| Compound | Space group | Case | Functional | Remark | Result | measured |
|---|---|---|---|---|---|---|
| triclinic C₁₇H₁₇FO₂ | P-1, no. 2 | - | r²SCAN+rVV10 | - | E_form -0.2 eV per atom | - |
| NiAs-type MgTe | P63/mmc | +4.5% biaxial strain in the (0001) plane | DFT-r2SCAN | - | V/N 28 Å³ per atom | unstrained MgTe (P63mc): volume 32.42 Å³/atom (diffraction) |
| hexagonal Pd₅Co | P-62m, no. 189 | - | LDA (VWN) | - | computed band-gap energy 0.0 eV | - |
| tetragonal NiTa₈Si₃ | P422, no. 89 | - | DFT-PBEsol | - | incompressibility 229 GPa | - |
| orthorhombic Er₅Si₄ | - | - | DFT-r2SCAN | - | absorption cross section per unit volume of a small sphere in water from 400 to 700 nm 15 μm²/μm³; absorption cross section per unit volume of a small sphere in water from 700 to 1350 nm 5.8 μm²/μm³ | - |
| brannerite-type V₂MgO₆ | - | substitutional Dy on the Mg site | r²SCAN with HSE06 band edges | further charges may be stable | zero-phonon line for hole capture in charge state 0 3.12 eV; reorganization energy for hole capture by the q = 0 defect 0.50 eV; mean phonon energy ħω for hole capture at q = 0 85 meV; classical hole capture barrier (q = 0) 3.41 eV; PL band maximum ħω_max for radiative capture of a VBM hole in charge state 0 2.62 eV; emission FWHM at 300 K for hole capture in charge state 0 0.50 eV | - |
| Cu2FeCl4 | I-42m | - | DFT-PBEsol | - | incompressibility 24 GPa | - |
| rock-salt SnAs | Fm-3m | - | DFT-r2SCAN | - | ω_log (r2SCAN) 13.6 meV; r2SCAN London penetration depth λL in the clean limit 28 nm; ξ_clean (r²SCAN) 827 nm; Fermi-surface variation of the superconducting energy gap Δ calculated with r2SCAN 27 %; λep⟨(ħω)²⟩ with the r²SCAN functional 115 meV²; depairing current density Jd of the defect-free crystal 16 MA/cm² | - |
| orthorhombic GaNaCs₂P₂ | Ibam, no. 72 | - | r²SCAN+rVV10 | - | V/N 29 Å³ per atom | - |
| Pd6Al2P | P-62m | - | DFT-r2SCAN | - | reflectivity at 450 nm 52 %; reflectivity at 550 nm 61 %; reflectivity at 633 nm 53 %; reflectivity at 650 nm 51 % | - |
| monoclinic Al₂In₂BAs₃P₂ | Cm, no. 8 | - | DFT-HSE06 | - | crystal density 4.476 g/cm³; ⟨dNN⟩ 2.307 angstrom; cell parameter a 12.86 angstrom; b lattice parameter 3.898 angstrom; c-axis lattice parameter 9.749 angstrom; conventional-cell β 118.1 ° | - |
| TiNb3Al4 | Pmn21 | - | DFT-r2SCAN | - | EFG Vzz (Ti) 4.65 ×10²¹ V/m²; EFG asymmetry (Ti) 0.35; size of the Ti NMR quadrupolar coupling CQ 27.8 MHz; highest nuclear quadrupole resonance frequency of titanium 5.88 MHz | - |
| Nb6FeRh | Pm-3 | - | DFT-r2SCAN | - | d ln M/d ln V 1.40; modulus of hydrostatic compression 192 GPa | - |
| BaMg2(PO4)2 | R-3 | (0001) surface, ending in half a plane of Ba over O | DFT-r2SCAN | - | surface energy per unit area 0.7 J m⁻² | - |
| a-O₀.₆₃₆₄Zr₀.₁₈₁₈Al₀.₁₈₁₈ | - | substitutional Co on the Al site | DFT-HSE06 | this method missed its lab check; a learned potential made the glass; only 3 of 6 sites gave a value | standard deviation over sites of the vertical charge transition level above the VBM, charge 0 to +1 0.28 eV | - |
| tetragonal Ga₄Au₃La | P4/mmm, no. 123 | - | DFT-r2SCAN | - | absorption cross section per unit volume of a small sphere in water from 400 to 700 nm 16 μm²/μm³; absorption cross section per unit volume of a small sphere in water from 700 to 1350 nm 5.2 μm²/μm³ | - |
| beta-BeO | - | uniaxial [110] strain of -2% | DFT-PBEsol | - | ΔE vs. the undeformed cell 3.025 meV per atom; uniaxial stress (tension positive) -6.776 GPa | - |
| ScTi4In5 | P4/mmm | - | optPBE-vdW | doubtful | density of states within about 0.2 eV of the Fermi energy 0.799 states/eV per atom; spin polarisation in the vicinity of the Fermi level 7.78 %; largest on-site spin moment 0.408 Bohr magnetons | - |
| chalcopyrite ZnGeP2 | I-42d | - | r²SCAN+rVV10 | - | contribution of {001} to the surface area of the equilibrium crystal shape (ECS) 1 % | - |
| hexagonal Ni₆Si₂P | P-62m, no. 189 | - | DFT-r2SCAN | - | absorption cross section per unit volume of a small sphere in water from 400 to 700 nm 16 μm²/μm³; absorption cross section per unit volume of a small sphere in water from 700 to 1350 nm 3.2 μm²/μm³ | - |
| tetragonal Co₄CuFeSc₂C₂ | I4/mmm, no. 139 | P = 4 GPa | PBEsol+DMFT | - | largest long-lived d-shell local moment in the paramagnetic state 0.368 Bohr magnetons; largest instantaneous d-electron local moment 1.760 Bohr magnetons; quasiparticle mass enhancement factor m*/mb 1.426 | - |
| orthorhombic Sn₃Ba₄O₁₀ | Cmce, no. 64 | - | DFT-r2SCAN | - | elastic constant C44 50.8 GPa; elastic constant C55 33.0 GPa; elastic constant C66 28.9 GPa | - |
| Mg2HfZr | P4mm | - | DFT-r2SCAN | - | imaginary part of the dielectric constant due to interband transitions at 0.5 eV 23; imaginary part of the dielectric constant due to interband transitions at 0.75 eV 39; imaginary part of the dielectric constant due to interband transitions at 1 eV 43; imaginary part of the dielectric constant due to interband transitions at 1.25 eV 36; imaginary part of the dielectric constant due to interband transitions at 1.5 eV 37; imaginary part of the dielectric constant due to interband transitions at 2 eV 29 | - |
| wurtzite CdSe | - | - | PET-OMAD-S+D3(BJ) (machine-learned potential) | - | V/N 27 Å³ per atom | volume 28.05 Å³/atom (diffraction) |
| monoclinic GeCl₂Br₂ | C2/c, no. 15 | P = 4.5 GPa | PBEsol+D3 | - | computed band-gap energy 2.4 eV | - |
| CaRhTeO6 | P312 | - | DFT-r2SCAN | - | VB effective density of states at 300 K 5.2e+19 cm^-3; energy separation to the next valence band of the same spin 0.36 eV; magnitude of the VBM offset between spin channels 0.25 eV | - |
| monoclinic ordered Y₂AsTe₀.₅Se₀.₅ (1 0 -1) surface | P2/m, no. 10 | outermost layer Y, subsurface AsSe and, on the other side, outermost layer Y₂AsTe, subsurface Y | r²SCAN+rVV10 | - | average surface energy 0.79 J m⁻²; mean surface stress (fxx + fyy)/2 (tension positive) 1.5 N/m | - |
| Ru | - | - | GW (G0W0@PBEsol) | - | computed band-gap energy 0.0 eV | band gap 0 eV (a metal, no gap) |
| monoclinic Pt₄PdB | C2/c, no. 15 | - | DFT-r2SCAN | - | average QTAIM atomic volume of Pd 15.2 Å3; average QTAIM atomic volume of Pt 16.5 Å3; average QTAIM atomic volume of B 5.3 Å3 | - |
| Rb2TiTeO6 | R3 | at 300 K | DFT-r2SCAN | - | lattice contribution to the thermal conductivity along a within one grain of size 100 nm 2.8 W m-1 K-1; lattice thermal conductivity along the b axis within a single 100 nm grain 2.8 W m-1 K-1; single-grain lattice thermal conductivity κl (c axis, 100 nm grain) 1.3 W m-1 K-1 | - |
| Y2MnAuC | P4/mmm | - | DFT-r2SCAN | - | largest spin magnetic moment in an atom-centered sphere 3.02 Bohr magnetons | - |
| tetragonal perovskite ZrSrO₃ | - | O self-interstitial, under the most favorable growth conditions for the defect | r²SCAN with HSE06 band edges | further charges may be stable; The perfect crystal gains by a distortion that a defect or a carrier set off in another calculation, so it is probably unstable at 0 K, and these numbers are for the undistorted form | energy of formation for net charge +1 with the electron chemical potential at the VBM 1.70 eV; energy of formation for net charge 0 with the electron chemical potential at the VBM 1.77 eV; energy of formation for net charge -1 with the electron chemical potential at the VBM 4.21 eV; energy of formation for net charge -2 with the electron chemical potential at the VBM 6.53 eV | - |